DFT results

| crystal | space group | case | method | remark | result | expt. |
|---|---|---|---|---|---|---|
| Re2BeAlSi2 | Amm2 | - | r2SCAN | - | V/N 12.7 A^3/atom | - |
| rock-salt silver(I) iodide | - | - | GLLB-SC | doubtful | hole effective mass mh* harmonically averaged over directions 0.453 m₀ | - |
| SrSiO3 | Pm-3m | - | a calculation of effective masses (r2SCAN on HSE06's structure, without spin-orbit coupling) | - | minimum eigenvalue of the hole effective-mass tensor 1.57 m₀; largest principal effective mass of holes 1.57 m₀; energy separation between the highest and second-highest valence bands at the VBM k-point 0.00 eV; minimum energy separation to the next conduction band for states near the CBM 2.51 eV; minimum splitting between the top two valence bands near the VBM 0.00 eV | - |
| rhombohedral RbBiS2 | #166 | - | HSEsol | - | net spin moment 0.00 μ_B/atom | - |
| orthorhombic ordered Ga0.5Al0.5Sb0.75As0.25 | #42 | - | PET-MAD-S 1.6 (machine-learned potential) | - | V/N 27.5 A^3/atom | - |
| cubic CaFe3Tc4O12 | #204 | - | r2SCAN | - | crystallographic density Dx 6.04 g/cm3; energy relative to competing phases 111 meV per atom; cohesive energy per atom 5.46 eV/atom | - |
| cubic europium(II) oxide | #225 | - | r2SCAN+rVV10 | - | net spin moment 3.48 μ_B/atom | saturation moment per atom = 3.5 μB (NaCl type, 0 K) |
| tetragonal LiPdH | #99 | - | r2SCAN | - | formation energy per atom -0.35 eV/atom | - |
| tetragonal LuSc5Rh4 | #123 | - | r2SCAN | the magnetic order is undecided | largest atom-resolved magnetic moment 0.13 Bohr magnetons; saturation magnetic polarisation Js 0.00 T; magnitude of the spin polarisation of the Fermi-level density of states 0.0 %; energy change from FM to the most stable non-FM ordering -1 meV per magnetic atom | - |
| orthorhombic platinum tetraiodide | #65 | - | rev-vdW-DF2 | - | V/N 33.3 A^3/atom | PtI4 (Pbca): volume = 34.80 Å³/atom (diffraction) |
| cubic Ce3InH | #221 | - | PBE | - | crystallographic density Dx 7.53 g/cm3; energy relative to competing phases 16 meV per atom; cohesive energy per atom 3.83 eV/atom; total density of states (TDOS) at EF 2.49 per eV per atom | - |
| SrAlSiN3 | Cc | - | r2SCAN | - | r2SCAN electronic dielectric constant 4.56 | - |
| rhombohedral K3Au3Bi2 | #166 | - | r2SCAN+rVV10 | - | largest principal effective mass of holes 0.57 m₀; energy separation between the highest and second-highest valence bands at the VBM k-point 0.00 eV; minimum energy separation to the next conduction band for states near the CBM 0.79 eV; minimum splitting between the top two valence bands near the VBM 0.00 eV; average effective mass of the heavier carrier 0.50 m₀; contrast in directionality between electrons and holes 14.7 | - |
| orthorhombic Zn3Se2Br2 | #26 | - | HSE06+D3 | - | V/N 25.0 A^3/atom | - |
| monoclinic Cs2Np2O7 | #12 | - | r2SCAN | - | crystallographic density Dx 6.61 g/cm3; energy relative to competing phases -41 meV per atom; cohesive energy per atom 5.57 eV/atom | - |
| cubic Ba3SbBr3 | #221 | - | r2SCAN+rVV10 | - | crystallographic density Dx 4.19 g/cm3; energy relative to competing phases 69 meV per atom; cohesive energy per atom 4.06 eV/atom | - |
| orthorhombic lithium tetrahydridogallate | #63 | - | r2SCAN | - | crystallographic density Dx 1.99 g/cm3; energy relative to competing phases 15 meV per atom; cohesive energy per atom 2.44 eV/atom | - |
| rock-salt calcia | - | +2.4% (001) biaxial strain | PBEsol | - | lowest optical phonon frequency at Γ (imaginary shown as negative) 216.6 cm^-1 | - |
| tetragonal SbAsO4 | #141 | - | r2SCAN | - | calculated E_gap 3.02 eV | - |
| alpha-NaS | P-62m | - | GW (G0W0@PBE) | - | calculated Eg^dir 3.730 eV | - |
| hexagonal vanadium mononitride | #187 | using the TaN cell parameters | PBEsol | - | ⟨vF⟩ 2.086 10⁵ m/s; Voigt–Reuss–Hill shear modulus 129.6 GPa; isotropic Young's modulus in the Voigt–Reuss–Hill (VRH) scheme 270.0 GPa; C11 275.9 GPa; C12 47.70 GPa; C13 -48.36 GPa | unstrained VN (NaCl type, Fm-3m): shear modulus = 142 GPa; unstrained VN (cubic, Fm-3m): Young's modulus = 380 GPa (298 K) |
| L12 ScAl3 | Pm-3m | - | LDA (VWN) | - | calculated E_gap 0.00 eV | - |
| hexagonal ordered Hf0.5Zr0.5S | #187 | - | r2SCAN | - | crystallographic density Dx 7.91 g/cm3; cohesive energy per atom 6.27 eV/atom; total density of states (TDOS) at EF 0.065 per eV per atom | - |
| orthorhombic Lu3Ni | #63 | - | PBE | - | net spin moment 0.00 μ_B/atom | - |
| La3Os | Cmcm | - | r2SCAN | - | V/N 31.6 A^3/atom | - |
| cubic AgNi2Sn | #225 | - | LDA | - | V/N 13.6 A^3/atom | - |
| tetragonal Tc2ZnSi2 | #139 | - | PBEsol | - | formation energy per atom -0.41 eV/atom | - |
| orthorhombic CaAgSb | #62 | - | HSE06 | - | calculated E_gap 0.42 eV | - |
| layered lithium cobaltate | #166 | 10 GPa | PBEsol | doubtful | hole effective mass mh* harmonically averaged over directions 3.075 m₀ | - |
| GeC | R-3m | +2% uniaxial strain along [1-100] | LDA | doubtful | electron effective mass m* 0.29 m₀ | - |
| cubic Mn8Ni6Si3 | #221 | double counting: fixed, kelvin: 600 | PBEsol+DMFT at 600 K with a fixed double counting | - | magnetic-ion contribution to the states at the poorer edge of the DMFT gap (0 if there is no gap or a wide band sets it) 0.0 % | - |
| monoclinic La4O4Se3 | #12 | - | r2SCAN+rVV10 | - | crystallographic density Dx 6.22 g/cm3; energy relative to competing phases -33 meV per atom; cohesive energy per atom 6.47 eV/atom | La4O4Se3 (Amm2): density = 6.1 g/cm³ (single crystal, X-ray diffraction) |